Na$_{4}$Sm$_{3}$BiSe$_{8}$ (sodium samarium bismuth selenide) [#166]
functional: r²SCAN+rVV10 shifted to the HSE06 gap
remark: 4f levels left out
onset of direct absorption at 1 per μm: 2.97 eV
calculated onset above band gap: 0.21 eV
onset of direct absorption at 10 per μm: 3.40 eV
direct absorption at 589 nm: 0.00 per μm
efficiency of an ideal solar cell 0.5 μm thick by direct absorption: 4.5 %

Y6Ga2Al [P-62m]
functional: DFT (PBEsol)
formation energy: -0.37 eV per atom

ClF [#14]
functional: r²SCAN+rVV10 shifted to the HSE06 gap
onset of direct absorption at 1 per μm: 4.43 eV
calculated onset above band gap: 0.62 eV
onset of direct absorption at 10 per μm: 4.99 eV
direct absorption at 589 nm: 0.00 per μm
efficiency of an ideal solar cell 0.5 μm thick by direct absorption: 0.0 %

intermetallic Ba$_{4}$SrCa$_{8}$ [#166]
functional: r2SCAN meta-GGA
shear modulus: 7.4 GPa
Young's modulus: 18.8 GPa
Poisson ratio: 0.27
density: 2.46 g/cm³
hydrostatic bulk modulus: 13.3 GPa
universal anisotropy index: 3.2

intermetallic Sc$_{2}$Mn$_{2}$Fe$_{15}$ [#166]
functional: r2SCAN meta-GGA
plasma frequency: 3.37 eV
rms Fermi velocity: 2.85 ×10⁵ m/s
resistivity times mean free path: 18.0 ×10⁻¹⁶ Ω m²
lowest plasma frequency: 3.20 eV
highest plasma frequency: 3.68 eV
resistivity times mean free path along best axis: 15.1 ×10⁻¹⁶ Ω m²

Sr$_{3}$In$_{4}$Ge$_{2}$ (strontium indium germanide) [#12]
functional: r2SCAN meta-GGA
electrons per atom (filled shells, Ge 4p): 3.4
band centre from the Fermi level (filled shells, Ge 4p): -2.37 eV

Sc$_{2}$SeS$_{2}$ [#6]
functional: ωB97X
calculated band gap: 6.67 eV

stannite Cu$_{2}$CdSnSe$_{4}$ [#121], uniaxial strain ∥ [100]: -3%
functional: DFT-LDA
volume: 23.3 Å³ per atom
experiment: unstrained Cu2CdSnSe4 (I-42m): volume = 24.26 Å³/atom (diffraction)

double perovskite Sr2AlTaO6 [Fm-3m]
functional: DD-RSH-CAM
calculated smallest direct gap: 6.400 eV

C20H22F6S2Sb [P-1]
functional: r²SCAN+rVV10
electrons per atom (filled shells, C 2p): 2.9
band centre from the valence band top (filled shells, C 2p): -4.85 eV
electrons per atom (filled shells, Sb 5s): 0.6
band centre from the valence band top (filled shells, Sb 5s): -10.01 eV
electrons per atom (filled shells, Sb 5p): 0.8
band centre from the valence band top (filled shells, Sb 5p): -6.90 eV

ordered In$_{0.5}$Al$_{0.5}$Sb [#115]
functional: r²SCAN+rVV10
density: 5.04 g/cm³
energy above competing phases: 8 meV/atom
cohesive energy: 3.21 eV/atom

CaNi$_{2}$P$_{4}$ (calcium nickel phosphide) [#139]
functional: r2SCAN meta-GGA
elastic constant (C11): 220 GPa
elastic constant (C12): 62.2 GPa
elastic constant (C13): 80.4 GPa
elastic constant (C33): 162 GPa
elastic constant (C44): 39.9 GPa
elastic constant (C66): 47.8 GPa

BiPt$_{3}$O$_{8}$ (bismuth platinum oxide) [#186]
functional: r2SCAN meta-GGA
vibrational free energy (50 K): 70 meV/atom
vibrational free energy (100 K): 68 meV/atom
vibrational free energy (200 K): 59 meV/atom
vibrational free energy (298 K): 43 meV/atom
vibrational free energy (600 K): -42 meV/atom
vibrational free energy (1000 K): -209 meV/atom

K$_{3}$Ca$_{2}$PaTe$_{6}$ (potassium calcium protactinium telluride) [#12]
functional: r²SCAN+rVV10
energy above hull: 0.0 meV/atom
cohesive energy: 3.91 eV/atom
density: 4.61 g/cm³
formation energy with spin-orbit coupling: -1.495 eV/atom

BiInSe2 [R3m]
functional: r²SCAN+rVV10
elastic constant (C11): 56.1 GPa
elastic constant (C12): 24.3 GPa
elastic constant (C13): 18.5 GPa
elastic constant (C33): 38.0 GPa
elastic constant (C44): 12.5 GPa
elastic constant (C14): -1.9 GPa

intermetallic Ba$_{3}$Sn$_{3}$Bi$_{4}$ [#11]
functional: r2SCAN meta-GGA
formation energy: -0.63 eV per atom

PdSO$_{4}$ [#15]
functional: r2SCAN meta-GGA
field gradient Vzz (S): 0.46 ×10²¹ V/m²
field gradient's asymmetry (S): 0.87
quadrupole coupling size (S): 0.771 MHz
highest NQR line (S): 0.432 MHz

ScAg3Au [Cm]
functional: r2SCAN meta-GGA
elastic constant (C46): -2.8 GPa

hexagonal-diamond Ge, Si at a substitutional site, at the defect's most favorable μ limit
functional: r²SCAN with HSE06 band edges
formation energy with Fermi level at valence band top (charge 0): 0.05 eV

intermetallic BaMg$_{2}$Pt [#63]
functional: r2SCAN meta-GGA
bulk modulus: 38 GPa

melt-quenched amorphous Si$_{2}$N$_{2}$O, Eu dopant on a Si site, mean of the individual site values
functional: HSE06 hybrid DFT
remark: this method failed its lab check in oxides; a learned potential made the glass
transition level above valence band (-1/-2): 3.48 eV
transition level below conduction band (-1/-2): 1.21 eV

CuGeP$_{2}$ [#122]
functional: r2SCAN meta-GGA
density of states within about 0.2 eV of the Fermi level: 0.491 states/eV per atom

C$_{8}$H$_{13}$Cl$_{2}$N$_{5}$O$_{4}$Zn [#2]
functional: r²SCAN+rVV10 shifted to the HSE06 gap
refractive index at 589 nm (at 37° from a): 1.57
refractive index at 589 nm (at 25° from b): 1.82
refractive index at 589 nm (at 46° from c): 1.86

ordered MgSi$_{0.75}$Ge$_{0.25}$N$_{2}$ [#1], uniaxial strain ∥ [010]: +2.4%
functional: DFT (PBEsol)
lowest optical phonon at the zone centre (negative if imaginary): 183.2 cm⁻¹
mean electronic relative permittivity: 4.586
long-wavelength refractive index (mean over directions): 2.142